Simulation summary

We ran PBE on the (001) facet of monoclinic ZnSnO3 (C2/m, monoclinic) (18.0 Å thick film) and found that its CBM depth below vacuum is 6.39 eV.

When Fr2PoI4Br2 (I4/mmm) is calculated with r2SCAN, the magnetic moment per atom is 0.00 Bohr magnetons per atom.

When tetragonal PbTiO3 (P4mm, tetragonal) ((001) biaxial strain, ε = -2.4%) is calculated with PBE+U, the energy difference ΔE with respect to the unstrained lattice is 6.043 meV atom⁻¹ and the average in-plane stress (tensile positive) is -1.806 GPa.

When Zn2H4C(CO3)2 (Cm) is calculated with PBEsol, the magnetic moment per atom is 0.00 Bohr magnetons per atom.

We ran GLLB-SC on rutile SnO2 (P = 1.5 GPa) and found that its mh* (harmonic average over directions) is 1.790 mₑ.

When cubic Rb2CuInCl6 (Fm-3m, cubic) is calculated with HSEsol, the calculated band gap is 1.37 eV.

We ran Boltzmann transport with scattering in proportion to the density of states (r²SCAN's bands fitted to HSE06's, with spin-orbit coupling) on cubic Sr2AlVO6 (Fm-3m, cubic) (temperature: 600, bands: hse06, doping: 21) and found that its thermoelectric power for 10²¹ electrons/cm³ at 600 K assuming a relaxation time inversely proportional to the density of states is -147 μV/K and its thermoelectric power for 10²¹ holes/cm³ at 600 K assuming a relaxation time inversely proportional to the density of states is 177 μV/K.

We ran HSE06 on AgI (Fm-3m) and found that its calculated band gap is 1.74 eV. When AgI (P63mc) is measured, the band gap is 2.8 eV.